Calculated properties

| Formula | Symmetry | System | expt. | Functional | Remark | Volume [Å³ per atom] |
|---|---|---|---|---|---|---|
| Be2Zn23S24 | #8 | - | - | r2SCAN meta-GGA | - | 19.1 |
| GaSc2S | #194 | - | - | DFT (PBEsol) | - | 18.8 |
| Si3Sb4 | #215 | - | - | SCAN | - | 27.6 |
| CaB2HfO6 | #167 | under biaxial strain of -2.4% in the (0001) plane | - | r²SCAN+SOC | - | 11.1 |
| L12 Pt3Sc | #221 | - | volume 15.50 Å³/atom (diffraction) | RPBE | - | 16.4 |
| rhombohedral FeLaO3 | - | - | FeLaO3 (Pnma): volume 12.10 Å³/atom (50 K, diffraction) | DFT (PBEsol) | doubtful | 11.2 |
| ordered Hg0.75Zn0.25Se | #160 | under biaxial strain of -1% in the (11-20) plane | - | HSE06 hybrid DFT | - | 27.5 |
| ordered Zn0.5Cd0.5S | #26 | - | - | r²SCAN+D3(BJ)-ATM | - | 22.1 |
| Al5Rh4Ru | #123 | - | - | DFT (PBEsol) | - | 13.1 |
| BSi2P | I-42d | at 6 GPa | - | vdW-DF3-opt1 | - | 14.6 |
| RbAuS2 | Pmmm | - | - | DFT (PBEsol) | - | 27.6 |
| ZnEu2BaO5 | #62 | - | volume 14.48 Å³/atom (diffraction) | r²SCAN+rVV10 | - | 14.3 |
| In3Se2 | #12 | - | - | HISS | - | 27.0 |
| C5H8N4O4 | #9 | under 4 GPa | C5H8N4O4 (Cc) at ambient pressure: volume 9.56 Å³/atom (293 K, diffraction) | rVV10 | - | 8.0 |
| Zn8Pd24RhLu6Ba6 | #221 | - | - | r2SCAN meta-GGA | - | 19.9 |
| Mg3BN3 | P4/mmm | started as Pmmm | Mg3BN3 (P63/mmc): volume 12.46 Å³/atom (diffraction) | AM05 | - | 10.7 |